Experiment gives CuO3Se (P-1) a volume of 13.20 Å³/atom (diffraction). r²SCAN+U+rVV10 gives CuO3Se (space group No. 12) a volume per atom of 13.4 Å3/atom.
PBEsol gives lead tin mercury sulfide (Pb2Sn2HgS5) (space group No. 8) (Cm chemical order, 38% hetero-pairs) a volume per atom of 24.5 Å3/atom.
LDA predicts that calcium oxide (CaO3) (space group No. 41) has a volume per atom of 11.5 Å3/atom.
PBEsol gives cadmium mercury zinc sulfide (CdHgZn2S4) (space group No. 8) a volume per atom of 22.1 Å3/atom.
r2SCAN gives YAg(SeO4)2 (space group R-3) a volume per atom of 14.0 Å3/atom.
Experiment gives NbZn2 (P63/mmc) a volume of 15.02 Å³/atom (diffraction). r2SCAN predicts that NbZn2 intermetallic (space group No. 139) has a volume per atom of 15.1 Å3/atom.
HSE06+D3 predicts that As4Se5 (space group No. 11) has a volume per atom of 29.1 Å3/atom.
PET-MAD-S 1.6 (machine-learned potential) predicts that GeSi (space group No. 4) (uniaxial [100] strain of -2%) has a volume per atom of 19.2 Å3/atom.